Computed values

apatite Ca5(PO4)3F / HSE06 / high-frequency dielectric constant 2.67 / refractive index 1.64 / birefringence Δn 0.001 / reflectivity below the band gap 0.058 / optical polarizability 22.3 Å³ per formula unit; vs measured: electronic permittivity = 2.66 (apatite, in the basal plane), refractive index = 1.63 (single crystal, at 587.6 nm), size of the birefringence = 0.003 (apatite, at 589 nm)
Y3BiRu4O14 [R-3m, No. 166] / r²SCAN / centroid of the phonon DOS 342 cm^-1 / Debye temperature from the mean phonon frequency 656 K / widest phononic band gap 0 cm^-1 / zero-point energy correction 63.6 meV atom⁻¹ / gravimetric heat capacity at constant volume (298 K) 0.388 J g⁻¹ K⁻¹
Mo5As4(100) surface [I4/m, No. 87], outermost layer As, subsurface Mo / r²SCAN / vertical relaxation of surface arsenic (negative towards the centre of the slab) 0.31 Å
ThCr2Si2-type SrCo2Si2(105) surface [I4/mmm, No. 139], spin polarization neglected / r²SCAN / γ_surf 1.40 J/m^2
Ba3Sc2O5Se [P4/mmm, No. 123], temperature: 600 K / r²SCAN / wavenumber below which vibrational modes carry 50% of the heat current 79 cm^-1 / wavenumber below which vibrational modes carry 90% of the heat current 346 cm^-1
2H-WSe2 [P63/mmc, No. 194] / rev-vdW-DF2 / lowest zone-centre optic mode frequency (negative when imaginary) 22.32 cm^-1 / κl,avg (300 K) 34.45 W m⁻¹ K⁻¹ / in-plane (⊥ c) lattice thermal conductivity at 300 K 50.45 W m⁻¹ K⁻¹ / lattice contribution to the c-axis thermal conductivity at 300 K 2.439 W m⁻¹ K⁻¹ / average lattice thermal conductivity of the isotopically pure crystal at 300 K 36.95 W m⁻¹ K⁻¹; vs measured: thermal conductivity = 2 W/(m K) (along c, bulk), thermal conductivity = 40 W/(m K) (in the basal plane, 295 K, time-domain thermoreflectance), thermal conductivity = 2.45 W/(m K) (along c, 295 K, time-domain thermoreflectance)
Ag5Cu [P4/mmm] / EAM (force field) / bulk modulus B0 110 GPa
CdZn3S4 [P-43m, No. 215], antisite sulfur on the cadmium sublattice (S(Cd)) / HSE06 (remark: further charges may be stable) / E(3+/2+) - E_VBM 0.06 eV / E_CBM - E(3+/2+) 2.88 eV / E(2+/+) - E_VBM 0.14 eV / E_CBM - E(2+/+) 2.80 eV / E(+/0) - E_VBM 0.87 eV / E_CBM - E(+/0) 2.07 eV
Bi2S2Se [Immm] / r²SCAN / V/N 30.1 Å^3/atom
VNi3 on AlGaN2(000-1) / r2SCAN with HSE06 band edges (remark: this method failed its lab check) / Schottky barrier height for electrons 1.98 eV / Schottky barrier height for holes 2.20 eV
LaSnBi [Cmcm, No. 63] / r2SCAN+rVV10 / mean atoms-in-molecules (AIM) charge on La 1.43 e / mean atoms-in-molecules (AIM) charge on Sn -0.89 e / mean atoms-in-molecules (AIM) charge on Bi -0.54 e
Li3Ir [Pnma, No. 62] / r²SCAN (remark: the magnetic order is undecided) / maximum local magnetic moment 0.14 Bohr magnetons / net magnetization 0.02 T / modulus of the electron spin polarization P(EF) 53 % / energy advantage of parallel spin alignment over the best alternative arrangement 0.0 meV per magnetic atom
film of ferroelectric orthorhombic HfO2(100) on tetragonal Sr4As2O(001) / r2SCAN+rVV10 / interface separation energy 1.27 J/m^2 / shortest interatomic distance across the interface 2.50 Å / potential step due to the interface dipole 1.49 eV
La2MnRh3As4 [P-4m2, No. 115] / r²SCAN / second-order elastic constant C11 174 GPa / second-order elastic constant C12 86.2 GPa / second-order elastic constant C13 101 GPa / second-order elastic constant C33 167 GPa / second-order elastic constant C44 51.8 GPa / second-order elastic constant C66 34.8 GPa
NiFe(PO4)2 [R3] / HSE06 / magnitude of the largest Fe magnetic moment within atomic spheres 4.04 Bohr magnetons / magnitude of the largest Ni magnetic moment within atomic spheres 1.77 Bohr magnetons / magnitude of the largest O magnetic moment within atomic spheres 0.36 Bohr magnetons
triclinic FeVO4 [P-1] / r2SCAN+U (remark: Some of its fitted couplings may be false, so none of these values can be relied on) / Curie–Weiss temperature -53 K
YTaGe [P4/nmm, No. 129] / PET-MAD-S 1.6 (machine-learned potential) (remark: without LO-TO splitting) / top zone-centre optical mode 195 cm^-1
ScZr3Sb2Te2 [P-3m1, No. 164], spin polarization neglected / r2SCAN+rVV10 / V/N 25.0 Å^3/atom
Sr5Pd2In [I4/mcm, No. 140] / r²SCAN / ρλ along the worst axis 60.4 ×10⁻¹⁶ Ω m²
Ti2Se3 [R-3c], +1% biaxial strain in the (0001) plane, other dimensions held / MACE-MPA-0 (machine-learned potential) / lowest zone-centre optic mode frequency (negative when imaginary) 57.64 cm^-1
KBaBiPoO6 [P21/m, No. 11] / r²SCAN / V/N 16.1 Å^3/atom
Bi2SnF8 [C2/m] / r²SCAN / bismuth electric field gradient (Vzz) 12.3 ×10²¹ V/m² / ηQ(Bi) 0.52 / magnitude of the Bi quadrupole coupling constant 125 MHz / highest pure quadrupole resonance frequency of bismuth 20.4 MHz / tin electric field gradient (Vzz) 7.82 ×10²¹ V/m² / ηQ(Sn) 0.34
La3Zn2Al7 [R-3m, No. 166] / r²SCAN / zinc electric field gradient (Vzz) -2.69 ×10²¹ V/m² / ηQ(Zn) 0.00 / magnitude of the Zn quadrupole coupling constant 7.94 MHz / highest pure quadrupole resonance frequency of zinc 2.38 MHz
Im-3m W(110) on Fd-3m MgAl2O4(100), fit 2 / r2SCAN+rVV10 / shortest interatomic distance across the interface 2.04 Å
Sr3LaBi3 [C2] / HSE06 / calculated smallest direct band-gap energy Eg,dir 0.91 eV
Sr5B4TeO14 [P4/mnc] / r²SCAN / energy above the ground-state hull 0.0 meV atom⁻¹ / E_coh per atom 5.93 eV per atom / D_calc 4.57 g cm⁻³ / formation energy per atom including spin-orbit coupling -2.771 eV per atom
CrNi3Rh4 [Pmma, No. 51] / r²SCAN / Cr 3d partial density of states at the Fermi level per eV per Cr atom 1.08 / Ni 3d partial density of states at the Fermi level per eV per Ni atom 1.33 / Rh 4d partial density of states at the Fermi level per eV per Rh atom 0.93
WNi9In2 [P4/mmm, No. 123] / r²SCAN / real dielectric function ε1(633 nm) -7.8 / ε″(633 nm) 24
Ba4YU3O12 [C2/m, No. 12] / r2SCAN+U / CBM effective mass 5.00 mₑ
TbMn6Ge6 [P6/mmm, No. 191] / r²SCAN / largest local spin moment inside an atomic sphere, neglecting 4f moments 2.46 Bohr magnetons / energy by which the best altermagnetic configuration is favored over the best non-altermagnetic one -168 meV per magnetic atom
AgCu2Cl6 [P-1] / r2SCAN+rVV10 / V/N 22.0 Å^3/atom
Cu2FeSiSe4 [I-42m, No. 121], temperature: 600 K / r²SCAN / upper cut-off frequency enclosing 50% of the integrated spectral thermal conductivity κ(ω) for 100 nm grains 43 cm^-1 / upper cut-off frequency enclosing 90% of the integrated spectral thermal conductivity κ(ω) for 100 nm grains 103 cm^-1